Simulation summary

r²SCAN+rVV10 predicts that a-Zn0.8Zr0.2O1.2 (remark: a learned potential made the glass) has a ρ of 5.494 g/cm³, an elastic modulus of 95.065 GPa, a mean cationic coordination number ⟨CN⟩ of 4.541, a mean bond length ⟨d⟩ of 2.019 angstrom and an energy of formation from the elements of -2.090 eV/atom.
r²SCAN+U predicts that strontium manganese pyrophosphate (P21/c) (T = 600 K) has a third-order force as a percentage of the second-order force for classical thermal displacements of 18, a four-phonon percentage of the total scattering rate of heat-carrying phonons of 16 and a 100 × κC/(κP + κC) of 42.
r2SCAN predicts that RhSr2C2 (P-3m1) has a VLT (10 nm film) of 38 %, an energy width ΔE of the hyperbolic window of 0.00 eV and an average interband ε₂ between 800 and 2500 nm of 8.4.
SevenNet-l3i5 (machine-learned potential) predicts that Pt3Mg2Si (R-3m) has an atomic volume of 16 Å^3/atom.
r2SCAN gives SrAs2O6 (P-31m) a K0 of 126 GPa.
mBJ gives the K_i^{0} defect in potassium hydride (Fm-3m) (32-atom supercell) a total magnetic moment per cell of 1 Bohr magnetons and a largest atomic spin magnetic moment of 0.028 Bohr magnetons.
r2SCAN gives Ba4Pt11In (R3m) a net magnetic moment μ of 0.0 μB per atom.
r2SCAN gives MgP8N14 (Cmcm) a ⟨V_Bader⟩(Mg) of 5.6 Å^3, a ⟨V_Bader⟩(P) of 3.4 Å^3 and a ⟨V_Bader⟩(N) of 15.2 Å^3.
phonons alone in r²SCAN, at 300 K gives Al2CuCa2 (Immm) an electron λ_mfp(300 K) of 10.2 nm and an intrinsic (phonon-limited) resistivity ρ at 300 K of 19.43 μΩ·cm.
r2SCAN predicts that FeTbGe2 (P21/m) has an electronic density of states at the Fermi level N(EF) of 0.48 per eV per atom.
PBEsol predicts that L21 SnTiNi2 has an enthalpy of formation of -0.5 eV/atom. Measurements on it find a formation enthalpy of -187 kJ/mol (298 K, direct reaction calorimetry).
r²SCAN+U gives Cr2Ac3LiO9 (C2) an enthalpy of formation of -3.1 eV/atom.
r2SCAN gives Ba3Sc4O9 (R-3) a shear modulus G of 67.2 GPa, a Young's modulus E of 172 GPa, a Poisson's ratio (μ) of 0.28, a mass density of 5.30 g/cm³, a bulk modulus B of 132 GPa and a universal elastic anisotropy index of 0.76.
r²SCAN shifted to the HSE06 gap + spin-orbit coupling predicts that ThSrF6 (Fm-3m) has a refractive index in the long-wavelength limit of 1.35, an optical dielectric constant of 1.81, a refractive index at 589 nm of 1.35, a Vd of 84, a direct-transition absorption onset at α = 1 × 10⁴ cm⁻¹ of 9.15 eV and a computed blueshift of the absorption onset from the bandgap of 0.73 eV.
r²SCAN+rVV10 predicts that NpMgCsTe3 (Cmcm) has a distance between the nearest magnesium and tellurium atoms of 2.76 angstrom, a distance between the nearest neptunium and tellurium atoms of 3.18 angstrom and a distance between the nearest cesium and tellurium atoms of 3.82 angstrom.
r2SCAN gives ZnSr3 (Cmcm) an occupation n_3d per Zn atom of 10 and a centre of gravity of the occupied Zn 3d states with respect to the Fermi energy of -7.17 eV.
r2SCAN predicts that Cu7Te4 (P-3m1) has a N_3d(EF) of Cu in states/(eV·Cu atom) of 0.14, a N_5s(EF) of Te in states/(eV·Te atom) of 0.005 and a N_5p(EF) of Te in states/(eV·Te atom) of 0.46.
r²SCAN+U predicts that CuAu2F8 (P21/c) has a net magnetic moment μ of 0.1 μB per atom.
r²SCAN + spin-orbit coupling predicts that NiRh6Pt (C2/m) has a magnetocrystalline anisotropy constant of 0.57 MJ/m³ and a magnetocrystalline anisotropy energy of 0.38 meV per magnetic atom.
r2SCAN predicts that Al2MgSi10O24 (P1) has a shear modulus G of 21 GPa and a Young's modulus E of 46 GPa.
r2SCAN gives hexagonal Mn3Ge (P63/mmc) a largest site-resolved magnetic moment of 3.67 Bohr magnetons, a saturation magnetization of 0.56 T, an absolute DOS spin polarization at EF of 27 % and an energy gain of the FM state over the most stable alternative spin configuration of -88 meV per magnetic atom. In the lab, it shows an ordered moment of 2 μB (hexagonal, for Mn, neutron diffraction). In the lab, Mn3Ge (D0_22, I4/mmm) shows a saturation magnetisation of 0.09 T (298 K).
r²SCAN+rVV10 with HSE06 band edges predicts that an In2Se3-oct/SiH van der Waals heterostructure (remark: unreliable, as it has next to no gap; this method failed a lab check: barrier for holes) has a VBO (SiH − In2Se3-oct) of 1.18 eV.
r²SCAN+U gives Mn3RbO8 (C2/m) an occupation n_4p per Rb atom of 6.0, an occupied Rb 4p band centre relative to the VBM of -9.15 eV, an occupation n_3d per Mn atom of 4.8, an occupied Mn 3d band centre relative to the VBM of -4.76 eV, an occupation n_2p per O atom of 4.8 and an occupied O 2p band centre relative to the VBM of -3.48 eV.
r²SCAN+U shifted to the HSE06 gap predicts that CaNi2(VO)2(PO4)4 (Pmc21) has a computed blueshift of the absorption onset from the bandgap of 0.01 eV, a direct-transition absorption onset at α = 10 × 10⁴ cm⁻¹ of 2.75 eV, an α_dir(589 nm) of 0.00 per μm and a theoretical maximum power conversion efficiency of a 0.5 μm thick solar cell from direct absorption of 12.8 %.
PBEsol predicts that a neutral Fe-on-Ti antisite in TiFeCoSn (F-43m) (32-atom cell) has a N(E) within ~0.4 eV of EF of 0.645 states/eV per atom, a spin polarization around the Fermi energy of 34.23 %, a total magnetic moment per cell of 12.11 Bohr magnetons and a largest atomic spin magnetic moment of 2.814 Bohr magnetons.
vdW-DF-cx predicts that Mn2CaCs2Te4 (C2/m) ((010) plane strained biaxially by +2.4%) has a largest atomic spin magnetic moment of 4.428 Bohr magnetons.
HSE06 gives AlCa3Sb3 (Pnma) a computed Eg (direct) of 0.81 eV and a computed E_gap with SO coupling of 0.60 eV. When AlCa3Sb3 (Pnma) is measured, the band gap is 0.65 eV.
r2SCAN gives KNa2YSi6O15 (Imma) a mean atoms-in-molecules (AIM) charge on K of 0.90 e, a mean atoms-in-molecules (AIM) charge on Na of 0.89 e, a mean atoms-in-molecules (AIM) charge on Y of 2.34 e, a mean atoms-in-molecules (AIM) charge on Si of 3.33 e and a mean atoms-in-molecules (AIM) charge on O of -1.67 e.
HSE06 predicts that O on F's site in YAlF6 (Fm-3m) has a (+/0) charge transition level above the VBM of 1.80 eV, a (+/0) charge transition level below the CBM of 7.76 eV, a (0/-) charge transition level above the VBM of 4.80 eV and a (0/-) charge transition level below the CBM of 4.76 eV.
r²SCAN + spin-orbit coupling predicts that SnMnAgSe4 (Imma) has an Ag orbital magnetic moment (spin quantization axis along c) of 0.004 Bohr magnetons and an orbital magnetic moment of silver with spins along the a axis of 0.003 Bohr magnetons.
r2SCAN gives Ni9MoSi2 (P4/mmm) a C_abs/V of a small sphere in water (400–700 nm) of 12 μm²/μm³ and a C_abs/V of a small sphere in water (700–1350 nm) of 2.7 μm²/μm³.
r2SCAN predicts that Nb4SrNa3O12 (P42mc) has a mass density of 4.92 g/cm³, a signed distance to the hull of all other phases (positive above) of -8 meV per atom, an E_coh of 6.10 eV/atom and a DOS at the Fermi level of 0.17 per eV per atom.